DFT results

Crystal  Space group  Case  expt.  Functional  Result
YTa3N6  P21/m  P substituting for N (site 1 of 6), 8.33% P  -  DFT (r2SCAN)  cell parameter a 8.934 angstrom; lattice parameter b 3.186 angstrom; c-axis length 8.879 angstrom; mean dopant-site bond length (CN = 5) 2.667 angstrom; relative change in volume per atom 5.425 %
Lu2Si2O7  C2/m  La(Lu) defect, 1 in 6  -  hybrid DFT (HSE06)  cell parameter a 6.846 angstrom; lattice parameter b 8.932 angstrom; c-axis length 4.724 angstrom; mean dopant-site bond length (CN = 6) 2.444 angstrom; relative change in volume per atom 1.906 %
TiMo2NbS8 (titanium molybdenum niobium sulfide)  Imm2  -  -  r²SCAN+D3(BJ)  cell parameter a 3.247 angstrom; lattice parameter b 24.41 angstrom; c-axis length 5.632 angstrom
half-Heusler YNiSb  -  -  a = 6.312 Å (diffraction)  vdW-DF-cx  cell parameter a 6.283 angstrom
Sn4Ge10SiC  P1  -2.25% biaxial strain in the (001) plane  -  DFT (r2SCAN)  cell parameter a 6.835 angstrom; lattice parameter b 7.966 angstrom; c-axis length 8.201 angstrom; mass density 5.582 g/cm^3; mean nearest-neighbour distance 2.334 angstrom; shortest C–neighbor distance in the first coordination shell 2.026 angstrom
ZrS3 (zirconium sulfide)  P21/m  -2.25% uniaxial strain along [001]  ZrS3 (P21/m): a = 5.111, b = 3.618, c = 8.973 Å (powder XRD at room temperature, on the paper's own axes); unstrained ZrS3 (monoclinic, P21/m): density 3.66 g/cm³ (298 K)  HSE06+D3  cell parameter a 5.131 angstrom; lattice parameter b 3.626 angstrom; c-axis length 8.956 angstrom; mass density 3.757 g/cm^3; mean nearest-neighbour distance 2.319 angstrom; shortest Zr–neighbor distance in the first coordination shell 2.592 angstrom
PdRuF6 (palladium ruthenium fluoride)  R-3  -0.5% biaxial strain in the (0001) plane  -  DFT (r2SCAN)  cell parameter a 5.005 angstrom; c-axis length 14.25 angstrom; mass density 5.180 g/cm^3; mean nearest-neighbour distance 1.954 angstrom; shortest Pd–neighbor distance in the first coordination shell 2.156 angstrom; d_max from Pd to its first coordination shell 2.156 angstrom
In2GaAsSb2  P3m1  -  -  DFT (r2SCAN)  cell parameter a 4.432 angstrom; c-axis length 21.76 angstrom; mass density 5.543 g/cm^3; mean nearest-neighbour distance 2.679 angstrom